First-principles data

- Cs₃NaMn₂I₉ in P-3m1: r2SCAN+U+rVV10 principal component of the electric field gradient at the sodium site -0.08 ×10²¹ V/m², (Vxx − Vyy)/Vzz at the Na site 0.00, magnitude of CQ(Na) 0.200 MHz, highest Na NQR frequency 0.100 MHz, principal component of the electric field gradient at the manganese site 0.51 ×10²¹ V/m², (Vxx − Vyy)/Vzz at the Mn site 0.00
- mullite-type Bi₂Fe₄O₉: r2SCAN+U principal component of the electric field gradient at the bismuth site -55.1 ×10²¹ V/m², (Vxx − Vyy)/Vzz at the Bi site 0.04, magnitude of CQ(Bi) 562 MHz, highest Bi NQR frequency 93.7 MHz
- VWO₄ in P-1: r2SCAN+U principal component of the electric field gradient at the vanadium site -7.40 ×10²¹ V/m², (Vxx − Vyy)/Vzz at the V site 0.41, magnitude of CQ(V) 9.30 MHz, highest V NQR frequency 1.96 MHz, principal component of the electric field gradient at the tungsten site 6.36 ×10²¹ V/m², (Vxx − Vyy)/Vzz at the W site 0.26
- BaNpO₃ in Pnma: r2SCAN+U principal component of the electric field gradient at the barium site -8.12 ×10²¹ V/m², (Vxx − Vyy)/Vzz at the Ba site 0.04, magnitude of CQ(Ba) 46.3 MHz, highest Ba NQR frequency 23.2 MHz
- HfCo₆Ga₅ in Cmmm: DFT-r2SCAN principal component of the electric field gradient at the hafnium site 1.52 ×10²¹ V/m², (Vxx − Vyy)/Vzz at the Hf site 0.13, magnitude of CQ(Hf) 124 MHz, highest Hf NQR frequency 26.5 MHz
- Nd₃Co₁₁B₄ in P6/mmm: DFT-r2SCAN principal component of the electric field gradient at the boron site -0.14 ×10²¹ V/m², (Vxx − Vyy)/Vzz at the B site 0.00, magnitude of CQ(B) 0.142 MHz, highest B NQR frequency 0.071 MHz
- Pb₁₅TiO₁₇ in Pmm2: r2SCAN+rVV10 principal component of the electric field gradient at the titanium site -2.18 ×10²¹ V/m², (Vxx − Vyy)/Vzz at the Ti site 0.65, magnitude of CQ(Ti) 13.0 MHz, highest Ti NQR frequency 2.67 MHz
- C14H8Mn2MoN12 in P-1: r2SCAN+rVV10 principal component of the electric field gradient at the molybdenum site 11.5 ×10²¹ V/m², (Vxx − Vyy)/Vzz at the Mo site 0.69, magnitude of CQ(Mo) 6.11 MHz, highest Mo NQR frequency 1.70 MHz
- seligmannite PbCuAsS₃: DFT-r2SCAN principal component of the electric field gradient at the copper site -1.66 ×10²¹ V/m², (Vxx − Vyy)/Vzz at the Cu site 0.11, magnitude of CQ(Cu) 8.84 MHz, highest Cu NQR frequency 4.43 MHz
- NaYCr₂O₈ in I-4m2: DFT-r2SCAN principal component of the electric field gradient at the sodium site 0.65 ×10²¹ V/m², (Vxx − Vyy)/Vzz at the Na site 0.00, magnitude of CQ(Na) 1.63 MHz, highest Na NQR frequency 0.815 MHz, principal component of the electric field gradient at the yttrium site 1.70 ×10²¹ V/m², (Vxx − Vyy)/Vzz at the Y site 0.00
- Hf₄GaGe in I422: DFT-r2SCAN principal component of the electric field gradient at the hafnium site -8.76 ×10²¹ V/m², (Vxx − Vyy)/Vzz at the Hf site 0.20, magnitude of CQ(Hf) 714 MHz, highest Hf NQR frequency 152 MHz, principal component of the electric field gradient at the gallium site 9.95 ×10²¹ V/m², (Vxx − Vyy)/Vzz at the Ga site 0.00
- Ba₂Pd₄GaAs₃ in P-4m2: DFT-r2SCAN principal component of the electric field gradient at the barium site 0.73 ×10²¹ V/m², (Vxx − Vyy)/Vzz at the Ba site 0.64, magnitude of CQ(Ba) 4.19 MHz, highest Ba NQR frequency 2.23 MHz, principal component of the electric field gradient at the gallium site -2.69 ×10²¹ V/m², (Vxx − Vyy)/Vzz at the Ga site 0.00
- Na₂CaPd₂O₆ in C2/m: DFT-r2SCAN principal component of the electric field gradient at the sodium site -1.19 ×10²¹ V/m², (Vxx − Vyy)/Vzz at the Na site 0.67, magnitude of CQ(Na) 2.99 MHz, highest Na NQR frequency 1.60 MHz, principal component of the electric field gradient at the calcium site 3.62 ×10²¹ V/m², (Vxx − Vyy)/Vzz at the Ca site 0.06
- HfSnSb in P4/nmm: DFT-r2SCAN principal component of the electric field gradient at the hafnium site -6.37 ×10²¹ V/m², (Vxx − Vyy)/Vzz at the Hf site 0.00, magnitude of CQ(Hf) 519 MHz, highest Hf NQR frequency 111 MHz, principal component of the electric field gradient at the tin site -19.3 ×10²¹ V/m², (Vxx − Vyy)/Vzz at the Sn site 0.00
- NaCaAcBr₆ in P-31c: r2SCAN+rVV10 principal component of the electric field gradient at the sodium site 0.115 ×10²¹ V/m², (Vxx − Vyy)/Vzz at the Na site 0.00, magnitude of CQ(Na) 0.290 MHz, highest Na NQR frequency 0.145 MHz, principal component of the electric field gradient at the calcium site 0.22 ×10²¹ V/m², (Vxx − Vyy)/Vzz at the Ca site 0.00
- CaNiSn in C2/m: DFT-r2SCAN principal component of the electric field gradient at the calcium site -1.93 ×10²¹ V/m², (Vxx − Vyy)/Vzz at the Ca site 0.21, magnitude of CQ(Ca) 1.91 MHz, highest Ca NQR frequency 0.407 MHz, principal component of the electric field gradient at the nickel site 3.80 ×10²¹ V/m², (Vxx − Vyy)/Vzz at the Ni site 0.75
- KMoSbO₅ in P2₁/c: DFT-r2SCAN principal component of the electric field gradient at the potassium site -1.64 ×10²¹ V/m², (Vxx − Vyy)/Vzz at the K site 0.84, magnitude of CQ(K) 2.39 MHz, highest K NQR frequency 1.33 MHz, principal component of the electric field gradient at the molybdenum site -2.66 ×10²¹ V/m², (Vxx − Vyy)/Vzz at the Mo site 0.79
- ZrPd2Al5 in I4/mmm: DFT-r2SCAN principal component of the electric field gradient at the zirconium site -3.02 ×10²¹ V/m², (Vxx − Vyy)/Vzz at the Zr site 0.00, magnitude of CQ(Zr) 12.9 MHz, highest Zr NQR frequency 3.86 MHz, principal component of the electric field gradient at the palladium site -0.19 ×10²¹ V/m², (Vxx − Vyy)/Vzz at the Pd site 0.00
- CsAgGa₂Cl₈ in P-3: r2SCAN+rVV10 principal component of the electric field gradient at the gallium site 0.019 ×10²¹ V/m², (Vxx − Vyy)/Vzz at the Ga site 0.00, magnitude of CQ(Ga) 0.078 MHz, highest Ga NQR frequency 0.039 MHz
- Ca2Ir3AlSi4 in P-4m2: DFT-r2SCAN principal component of the electric field gradient at the calcium site 1.61 ×10²¹ V/m², (Vxx − Vyy)/Vzz at the Ca site 0.07, magnitude of CQ(Ca) 1.59 MHz, highest Ca NQR frequency 0.340 MHz, principal component of the electric field gradient at the aluminum site -0.42 ×10²¹ V/m², (Vxx − Vyy)/Vzz at the Al site 0.00
- CoGa3 in Cmcm: DFT-r2SCAN principal component of the electric field gradient at the cobalt site 5.71 ×10²¹ V/m², (Vxx − Vyy)/Vzz at the Co site 0.07, magnitude of CQ(Co) 58.0 MHz, highest Co NQR frequency 12.4 MHz
- RaGaAlO₄ in P321: DFT-r2SCAN principal component of the electric field gradient at the radium site -28.8 ×10²¹ V/m², (Vxx − Vyy)/Vzz at the Ra site 0.00, principal component of the electric field gradient at the gallium site 1.82 ×10²¹ V/m², (Vxx − Vyy)/Vzz at the Ga site 0.00, magnitude of CQ(Ga) 7.52 MHz, highest Ga NQR frequency 3.76 MHz
- Ce₆Ni₆P₁₇ in I-43m: DFT-r2SCAN principal component of the electric field gradient at the nickel site -3.30 ×10²¹ V/m², (Vxx − Vyy)/Vzz at the Ni site 0.02, magnitude of CQ(Ni) 12.9 MHz, highest Ni NQR frequency 6.46 MHz
- TlBr₅ in Cm: r2SCAN+rVV10 principal component of the electric field gradient at the thallium site -2.38 ×10²¹ V/m², (Vxx − Vyy)/Vzz at the Tl site 0.20
- LaSc₂Pd₄Zn in R-3m: DFT-r2SCAN principal component of the electric field gradient at the lanthanum site -2.63 ×10²¹ V/m², (Vxx − Vyy)/Vzz at the La site 0.00, magnitude of CQ(La) 13.1 MHz, highest La NQR frequency 2.80 MHz, principal component of the electric field gradient at the scandium site 3.57 ×10²¹ V/m², (Vxx − Vyy)/Vzz at the Sc site 0.00
- TaAs in I4₁md: DFT-r2SCAN principal component of the electric field gradient at the tantalum site 2.89 ×10²¹ V/m², (Vxx − Vyy)/Vzz at the Ta site 0.82, magnitude of CQ(Ta) 222 MHz, highest Ta NQR frequency 44.1 MHz, principal component of the electric field gradient at the arsenic site 1.93 ×10²¹ V/m², (Vxx − Vyy)/Vzz at the As site 0.02 [experiment: field gradient asymmetry 0.558 (for Ta, at the Ta site, at 4.2 K, by nuclear quadrupole resonance, on powdered single crystals)]
- CuGa₂AsSe₂ in I-4m2: DFT-r2SCAN principal component of the electric field gradient at the selenium site -19.4 ×10²¹ V/m², (Vxx − Vyy)/Vzz at the Se site 0.75
- Ti₂Mn₂Ir₂GaSi in P-4m2: DFT-r2SCAN principal component of the electric field gradient at the manganese site 6.91 ×10²¹ V/m², (Vxx − Vyy)/Vzz at the Mn site 0.38, magnitude of CQ(Mn) 55.1 MHz, highest Mn NQR frequency 16.1 MHz, principal component of the electric field gradient at the gallium site -0.93 ×10²¹ V/m², (Vxx − Vyy)/Vzz at the Ga site 0.24
- EuZn2Ge2 in P4/nmm: DFT-r2SCAN principal component of the electric field gradient at the europium site 3.73 ×10²¹ V/m², (Vxx − Vyy)/Vzz at the Eu site 0.00, magnitude of CQ(Eu) 81.5 MHz, highest Eu NQR frequency 24.5 MHz
- Hf₄PTe₅ in C2/m: r2SCAN+rVV10 principal component of the electric field gradient at the phosphorus site -1.31 ×10²¹ V/m², (Vxx − Vyy)/Vzz at the P site 0.07
- Ni3RhZn in P21/m: DFT-r2SCAN principal component of the electric field gradient at the rhodium site 2.21 ×10²¹ V/m², (Vxx − Vyy)/Vzz at the Rh site 0.07, principal component of the electric field gradient at the zinc site 0.74 ×10²¹ V/m², (Vxx − Vyy)/Vzz at the Zn site 0.49, magnitude of CQ(Zn) 2.17 MHz, highest Zn NQR frequency 0.623 MHz
- La6O5N in C2/m: DFT-r2SCAN principal component of the electric field gradient at the nitrogen site -0.08 ×10²¹ V/m², (Vxx − Vyy)/Vzz at the N site 0.38, magnitude of CQ(N) 0.038 MHz, highest N NQR frequency 0.032 MHz